Q: What does r2SCAN+D3(BJ) give for Al5 Ge4 In1 Rh2 Y6 in #38?
A: The density of states within about 0.4 eV of the Fermi level is 0.285 states/eV per atom.

Task: estimate the hybrid DFT (HSE06) result for H_{i}–Be_{Ga} in cubic GaSb.
Answer: net spin moment (charge 0) 0 μB

Task: estimate the SevenNet-0 (machine-learned potential) result for Hf2Zr2CuZnGa2 in R3m (4 + 4 superlattice).
Answer: bulk modulus 115 GPa

Q: What does r2SCAN+rVV10 give for Cl1 I2 In3 in #139?
A: The band centre from the valence band top (filled shells, Cl 3p) is -3.80 eV.

Q: What does r2SCAN+rVV10 give for R-3c GaF3(10-14) on F-43m AlAs(110)?
A: The work of separation is 1.35 J/m², the shortest distance across is 1.76 Å and the interface dipole is 1.93 eV.

Q: What does DFT (r2SCAN) give for Ge3 Mn1 Mo1 Nb1 Zr3 in #44?
A: The volume is 17.9 Å³ per atom.

Q: What does r2SCAN+rVV10 give for C14H16N14Zn in #12?
A: The gap slope with pressure is -1.5 meV/GPa, the calculated gap slope with log volume is 0.03 eV, the calculated least direct gap slope with log volume is -0.02 eV and the hydrostatic bulk modulus is 20.4 GPa.

Q: What does DFT (r2SCAN) give for AlF3 in P4/nmm?
A: The volume is 11.7 Å³ per atom.
In the lab, AlF3 (P4/nmm) shows a volume of 11.63 Å³/atom (diffraction).